DFT results

corundum (Al2O3), temperature: 300 by DFT-PBEsol → lattice thermal conductivity in its best direction at 300 K by the Boltzmann equation in PBEsol 36.66 W/(m K), mean lattice thermal conductivity with one isotope of each element at 300 K by the Boltzmann equation in PBEsol 34.73 W/(m K), share of the heat-carrying phonons' scattering that is by four-phonon collisions at 300 K by the Boltzmann equation in PBEsol 3.4 %, free path beyond which half of the heat is carried at 300 K by the Boltzmann equation in PBEsol 50.0 nm, lattice thermal conductivity along a at 300 K by the Boltzmann equation in PBEsol 33.69 W/(m K), lattice thermal conductivity along b at 300 K by the Boltzmann equation in PBEsol 33.69 W/(m K); vs experiment: thermal conductivity 35.6 W/(m K) (in the basal plane, 295 K, laser flash)